DFT results

[r²SCAN with spin–orbit coupling] BaCu2SiS4 (I222, No. 23): S_undoped(900 K) with DOS scattering = -358 μV K⁻¹
[vdW-DF-cx+U] LiFeSn2O6 (R3, No. 146) (remark: not the ground state): direction-averaged hole mass mh (harmonic mean) = 1.895 m_e, largest atomic spin magnetic moment = 4.293 μ_B
[r²SCAN+rVV10] C2/m CuAl(10-1) on R-3c AlF3(0001): minimum distance across the interface d_min = 1.79 Å, interface dipole = -2.54 eV
[PBEsol] Y5NiS4 (I4/m, No. 87): minimum optical phonon frequency ω_min at the Γ point (imaginary modes negative) = 106.3 cm^-1
[r2SCAN] AcHgH2F8 (P-1, No. 2): Vzz(Ac) = 33.8 ×10²¹ V/m², Ac quadrupolar asymmetry parameter ηQ = 0.91, Vzz(H) = 2.31 ×10²¹ V/m², H quadrupolar asymmetry parameter ηQ = 0.06, size of the H NMR quadrupolar coupling CQ = 0.159 MHz, highest nuclear quadrupole resonance frequency of hydrogen = 0.122 MHz
[r2SCAN] Ti6V2Mo (P-1): Ti 3d electron count per atom (filled states) = 2.9, band center ε_3d − EF of occupied Ti states = -1.29 eV, V 3d electron count per atom (filled states) = 3.9, band center ε_3d − EF of occupied V states = -1.35 eV, Mo 4d electron count per atom (filled states) = 5.5, band center ε_4d − EF of occupied Mo states = -1.81 eV
[r2SCAN] NbVCP (P63mc): CIE 1976 lightness = 76, CIE a* = 1, CIELAB b* = 2, CIELAB chroma C* = 3
[r2SCAN] Hf2Zr2N3 (C2/m): elastic tensor component C11 = 352 GPa, elastic tensor component C12 = 138 GPa, elastic tensor component C13 = 165 GPa, elastic tensor component C22 = 388 GPa, elastic tensor component C23 = 123 GPa, elastic tensor component C33 = 392 GPa
[r2SCAN] Sr3AgGa3 (C2/m, No. 12): average volume per atom = 28.6 Å³ per atom
[r2SCAN] NdTeF (P4/nmm, No. 129), at 300 K: lattice thermal conductivity κL = 2.6 W m-1 K-1, κ_lat without phonon-isotope scattering = 2.6 W m-1 K-1, phonon thermal conductivity κph in grains of size 100 nm = 2.1 W m-1 K-1, lattice thermal diffusivity = 1.5 mm²/s, CV = 1.76 MJ/(m³ K), Cv-weighted anharmonic phonon linewidth as % of frequency = 4.4
[r2SCAN] Fe8Ni (I4/mmm, No. 139): shear modulus of elasticity = 82 GPa, Young modulus = 213 GPa
[r2SCAN] zirconium nitride (P63/mmc, No. 194): size of the N NMR quadrupolar coupling CQ = 0.703 MHz, highest nuclear quadrupole resonance frequency of nitrogen = 0.527 MHz
[r2SCAN] SrPd3Pt2 (P6/mmm): DOS(EF) = 0.81 per eV per atom
[SevenNet-l3i5 (machine-learned potential)] BaBiO3 (P-1): average volume per atom = 17.2 Å³ per atom; vs measured: BaBiO3 (C2/m): volume = 16.51 Å³/atom (diffraction)
[r2SCAN] Hf0.8Er0.2O1.9–InP interface (remark: a learned potential made the glass; this method failed its lab check): insulator density = 8.963 g/cm^3, optical permittivity of the dielectric = 4.051
[r²SCAN with HSE06 band edges] CrVO4-type indium phosphate (Cmcm, No. 63), zinc replacing indium, in the growth that favours it most (remark: further charges may be stable): energy of formation for net charge +1 with the electron chemical potential at the VBM = 2.12 eV, energy of formation for net charge 0 with the electron chemical potential at the VBM = 1.38 eV, energy of formation for net charge -1 with the electron chemical potential at the VBM = 2.87 eV